First-principles data

Calculations on orthorhombic NiV2S5 (space group Cmcm, no. 63) with r2SCAN+rVV10 yield a calculated band gap of 0.00 eV.
Calculations on orthorhombic SnTe (space group Cmcm, no. 63) with r2SCAN+rVV10 yield a shear modulus of 19.0 GPa, a Young's modulus of 47.2 GPa, a Poisson ratio of 0.24, a density of 6.46 g/cm³, a hydrostatic bulk modulus of 27.9 GPa and a universal anisotropy index of 5.8. As measured, SnTe (Fm-3m) has a shear modulus of 20.8 GPa (isotropic average of measured elastic constants), a Young's modulus of 51.2 GPa (ultrasonic pulse echo), a Poisson's ratio of 0.3 (ultrasonic pulse echo) and a density of 6.45 g/cm³ (298 K). As measured, SnTe (cubic, Fm-3m) has a bulk modulus of 43.3 GPa (single crystal, 250 K, from single-crystal elastic constants).
With r2SCAN+U, we obtain for monoclinic FeAs3O9 (space group Cc, no. 9) an electron mass (along a) of 15 m_e.
With r2SCAN meta-GGA, we obtain for tetragonal YScPd14 (space group P4/mmm, no. 123) a unscreened plasma energy of free electrons of 3.92 eV, a least unscreened plasma energy over polarisations of 3.39 eV, a lowest plasmon of 8.47 eV, a plasmonic quality −ε1/ε2 at 633 nm of 0.15, a sunlight absorbed by an opaque piece of 37 % and a daylight through a 10 nm film of 24 %.